Simulation summary

orthorhombic Sr2Pd4Sn3 (space group Cmce)
functional: hybrid DFT (HSE06)
calculated electronic band gap: 0.00 eV

tetragonal Rb2HfBr2Cl4 (space group I4/mmm)
functional: r2SCAN+rVV10
calculated electronic band gap: 3.96 eV

corderoite (Hg3S2Cl2)
functional: HISS+SOC
calculated electronic band gap: 3.61 eV
measured: band gap 2.56 eV (indirect)

ZrWTi2Si4 (space group Pm)
functional: DFT (r2SCAN)
calculated electronic band gap: 0.00 eV

monoclinic Ni2GaAs (space group P21/c)
functional: DFT (r2SCAN)
calculated electronic band gap: 0.00 eV

triclinic EuCr2F12 (space group P-1)
functional: hybrid DFT (HSE06)
calculated electronic band gap: 1.15 eV

Ba5Zn5Ga2 (space group C2/m)
functional: DFT (r2SCAN)
calculated electronic band gap: 0.00 eV

orthorhombic LaRu2AsN (space group Cmcm)
functional: DFT (r2SCAN)
calculated electronic band gap: 0.00 eV

cubic RhPSe (space group P213)
functional: HSEsol+SOC
calculated electronic band gap: 1.87 eV

orthorhombic Zr3TiN2 (space group Amm2)
functional: hybrid DFT (HSE06)
calculated electronic band gap: 0.00 eV

orthorhombic Ca4AuN2 (space group Cmcm)
functional: hybrid DFT (HSE06)
calculated electronic band gap: 0.00 eV

Ag5Ni2F12 (space group C2/m)
functional: hybrid DFT (HSE06)
calculated electronic band gap: 1.46 eV

orthorhombic MnSi6C5N2 (space group Pnnm)
functional: DFT (r2SCAN)
calculated electronic band gap: 2.41 eV

cubic NbIrAgAl (space group F-43m)
functional: DFT (r2SCAN)
calculated electronic band gap: 0.00 eV

ScInTe3 (space group Cmc21), -3% uniaxial strain along [100]
functional: M08-HX
calculated electronic band gap: 3.44 eV

tetragonal CdCrSi4O10 (space group P4/ncc)
functional: hybrid DFT (HSE06)
calculated electronic band gap: 3.70 eV

MoB6O12 (space group R-3)
functional: hybrid DFT (HSE06)
calculated electronic band gap: 4.18 eV

PbZrO3 (space group Amm2)
functional: hybrid DFT (HSE06)
calculated electronic band gap: 3.71 eV

post-perovskite MgGeO3 (space group Cmcm), +2% biaxial strain in the (010) plane
functional: DFT (r2SCAN)
calculated electronic band gap: 3.29 eV
measured: unstrained MgGeO3 (Pbca): optical gap 5.68 eV (polycrystal, 295 K, diffuse reflectance)

monoclinic PtPdIr6Si4 (space group Pm)
functional: hybrid DFT (HSE06)
calculated electronic band gap: 0.00 eV

hexagonal Pd3Ir (space group P63/mmc)
functional: DFT-PBEsol
calculated electronic band gap: 0.00 eV

trigonal CsMgBiBr6 (space group P-31c)
functional: TM
calculated electronic band gap: 3.67 eV

monoclinic CuCrF5 (space group C2/c)
functional: hybrid DFT (HSE06)
calculated electronic band gap: 3.77 eV

orthorhombic Rb6Si10O23 (space group Amm2)
functional: hybrid DFT (HSE06)
calculated electronic band gap: 6.17 eV

rhombohedral BaBe2MnCl8 (space group R-3)
functional: hybrid DFT (HSE06)
calculated electronic band gap: 5.60 eV

rhombohedral AlSiTe (space group R-3m)
functional: hybrid DFT (HSE06)
calculated electronic band gap: 1.49 eV

tetragonal B2PAs (space group I-42d), uniaxial strain ε = -4.5% along [110]
functional: rev-vdW-DF2
calculated electronic band gap: 0.84 eV

C52H62Si2 (space group P-1), at 3 GPa
functional: M05-2X
calculated electronic band gap: 2.34 eV

monoclinic ZnMnPa2O8 (space group C2)
functional: hybrid DFT (HSE06)
calculated electronic band gap: 3.14 eV

rhombohedral TiZrSnS6 (space group R3), same cell size and shape as TiVSnS6
functional: BEEF-vdW
calculated electronic band gap: 0.56 eV

monoclinic C8H5BrCl3N3 (space group P21/m)
functional: hybrid DFT (HSE06)
calculated electronic band gap: 3.18 eV

orthorhombic LiLa4NiO8 (space group Cmmm)
functional: GW (G₀W₀@r2SCAN)
calculated electronic band gap: 2.93 eV